- O11 P3 Ru1 Si1 (R-3c), interchange of one Ru atom and one Si atom, charge: 0: r2SCAN meta-GGA (remark: ends as another defect, in which an exchanged atom lies far from the site that it was given) formation energy of a close antisite pair 3.52 eV
- 3C-silicon carbide: r2SCAN meta-GGA bulk modulus 227 GPa [lab value: bulk modulus = 221 GPa (zinc-blende (B3, 3C), powder, 300 K, in situ synchrotron XRD)]
- B2 Lu2 Na2 O10 Te1 (P2₁/c): r2SCAN meta-GGA calculated smallest direct band-gap energy Eg,dir 3.88 eV
- As1 N3 Sn1 (P2₁): r2SCAN meta-GGA calculated bandgap energy 2.0 eV
- Bi2 Fe4 O9 (Pbam): HSE06 hybrid DFT calculated bandgap energy 3.6 eV [lab value: optical gap = 2.13 eV (mullite-type, powder, direct transition, calcined above 873 K, diffuse reflectance)]
- Bi1 O4 Y1 (P2/c): r2SCAN meta-GGA 2p-projected electron count per O site in the occupied bands 4.9, occupied O 2p band center relative to the valence band maximum -1.88 eV
- TaSe2 (R-3m): r²SCAN+rVV10 average volume of tantalum atoms by Bader partitioning 13.4 Å3, average volume of selenium atoms by Bader partitioning 27.1 Å3
- Co3 Sc2 Zn1 (P6₃/mmc): r2SCAN meta-GGA mean atomic volume 14 A^3/atom
- alpha-beryllium oxide: r²SCAN shifted to the HSE06 gap n(E ⊥ c) at 589 nm 1.68, refractive index n in the crystallographic c direction at λ = 589 nm 1.70 [lab value: refractive index = 1.719 (bromellite (β, hexagonal), at 589 nm, in the basal plane), refractive index = 1.7323 (single crystal, at 630 nm, along c, 295.55 K)]
- In6 La1 Pd4 (I-42m): r2SCAN meta-GGA reflectance at a wavelength of 450 nm 58 %, reflectance at a wavelength of 550 nm 57 %, reflectance at a wavelength of 633 nm 61 %, reflectance at a wavelength of 650 nm 61 %
- Ce3 Pb5 Sn2 (Cmmm): r2SCAN meta-GGA net magnetization 0.1 μB per atom
- ordered In₀.₂₅Ga₀.₇₅N (P3m1): r2SCAN meta-GGA in-plane (ab) hole effective mass 1.1 m0, hole effective mass along [001] 31 m0
- Cr3Si-type Nb₃Os: r2SCAN meta-GGA mean atomic volume 17 A^3/atom [lab value: volume = 16.93 Å³/atom (diffraction)]
- O3 Rb2 Sn2 (R-3m): HSE06 hybrid DFT mean atomic volume 24 A^3/atom [lab value: volume = 23.07 Å³/atom (diffraction)]
- ordered Hg₀.₅Zn₀.₅Se (I-42d), Va_Se: DD-RSH-CAM (2+/0) thermodynamic transition level above the valence band edge 0.89 eV, (2+/0) thermodynamic transition level below the conduction band edge 0.47 eV
- LaOF (001) deposited on PtF₄ (100): r²SCAN+rVV10 with HSE06 band edges valence band offset Ev(LaOF) − Ev(PtF₄) 1.13 eV, conduction band offset Ec(LaOF) − Ec(PtF₄) 4.22 eV
- Rh1 Sc3 Te2 Zr3 (P-62m): r2SCAN meta-GGA Sc atomic magnetic moment μ(Sc) 0.10 Bohr magnetons, Zr atomic magnetic moment μ(Zr) 0.07 Bohr magnetons, Rh atomic magnetic moment μ(Rh) 0.05 Bohr magnetons
- Ge1 Hf1 Ir1 Li1 (F-43m): DD-r²SCANH calculated Eg^dir 2.159 eV
- Sc6SbAs2Se3 (C2/m): r2SCAN meta-GGA average net Bader charge per Sc atom 1.62 e, average net Bader charge per Sb atom -1.61 e, average net Bader charge per As atom -1.86 e, average net Bader charge per Se atom -1.48 e
- Pd2In2Ga (Cm): SevenNet-l3i5 (machine-learned potential) ΔH_mix relative to Pd₂In₃ (P-3m1) and Pd₂Ga₃ (P-3m1) 27.57 meV per atom
- N1 O1 Zr3 (R-3): r2SCAN meta-GGA electrical resistivity of a square nanowire 8 nm wide at room temperature (r2SCAN, with any SOC correction) 65.6 μΩ cm, Drude relaxation time at room temperature (r2SCAN, with any spin-orbit correction) 7.0 fs, r2SCAN Ziman electron-phonon resistivity at 77 K, SOC-corrected where applicable 8.23 μΩ cm, r2SCAN plasma energy including any spin-orbit correction 2.98 eV, r2SCAN phonon-limited temperature coefficient of resistivity α at room temperature with any correction for spin-orbit coupling 0.407 % per K, r2SCAN electrical resistivity anisotropy ratio (max/min, including any SOC correction) 1.89
- Bi1 Mg2 O6 Y1 (R3), positive charge carriers (holes): r²SCAN with spin–orbit coupling (remark: The holes are so heavy that they may hop rather than move in bands, which the calculation assumes) Seebeck coefficient (1e+18 cm⁻³ doping, 900 K) 911 μV K⁻¹, Seebeck coefficient (1e+19 cm⁻³ doping, 900 K) 713 μV K⁻¹, Seebeck coefficient (1e+20 cm⁻³ doping, 900 K) 514 μV K⁻¹, Seebeck coefficient (1e+21 cm⁻³ doping, 900 K) 316 μV K⁻¹
- Bi2 Br2 Sn1 (R-3m): HSE06+D3 calculated bandgap energy 0.0 eV
- Hf3CrPt12 (P4/mmm): r2SCAN meta-GGA absolute value of the spin moment μS at the Cr site (SOC included) 3.38 Bohr magnetons, total spin magnetic moment with spin-orbit coupling 3.29 μB per formula unit